Computed values

* InF2 (C2/c): r²SCAN volume 16.5 Å³ per atom
* TaSi5Mo2Ru4 (I4/mmm): GGA-PBEsol volume 13.3 Å³ per atom
* Ag2TeSe3 (Immm): r²SCAN volume 22.7 Å³ per atom
* Ti2Mo3Si4 (P2_1/c): r²SCAN volume 14.7 Å³ per atom
* LiNbO3-type ZnSnO3 (R3c), +0.75% biaxial strain in the (11-20) plane: GGA-PBEsol volume 11.4 Å³ per atom
* Na2AgTl3S6 (C2/m): GGA-PBEsol volume 21.2 Å³ per atom
* Ta10AlZn (C2/m): GGA-PBEsol volume 17.2 Å³ per atom
* V2CuSn (C2/m): r²SCAN volume 15.4 Å³ per atom
* MnSbTe3 (Pnma): r2SCAN+rVV10 volume 29.5 Å³ per atom
* red bronze KMo3O9: revPBE volume 15.9 Å³ per atom; vs experiment: volume 13.59 Å³/atom (diffraction)
* LiMgPtSb (F-43m): r²SCAN volume 17.0 Å³ per atom
* Co3Cu5 (P4/mmm): r²SCAN volume 11.3 Å³ per atom
* ZrTi3N2 (Amm2): GGA-PBEsol volume 13.0 Å³ per atom
* Hf2Cd (I4/mmm): r²SCAN volume 21.6 Å³ per atom
* PbBi2O4 (C2/m): r²SCAN volume 18.2 Å³ per atom
* Al4As2S3 (Pca2_1): r²SCAN volume 22.7 Å³ per atom
* Ta7VAu4 (I4mm): r²SCAN volume 17.3 Å³ per atom
* NbMoV4 (I-4m2): MS-PBEl volume 14.7 Å³ per atom
* Fe4CuZn4 (I4/mmm): r²SCAN volume 12.5 Å³ per atom
* MgZn4Te5 (I-4): r²SCAN volume 29.6 Å³ per atom
* RaSrS2 (R-3m): r2SCAN+rVV10 volume 31.3 Å³ per atom
* MgZnS2 (P2_1/c): r2SCAN+rVV10 volume 21.3 Å³ per atom
* Na2PaHfTe4 (P2/m): r2SCAN+rVV10 volume 29.2 Å³ per atom
* InV4Te8 (F-43m): r2SCAN+rVV10 volume 27.4 Å³ per atom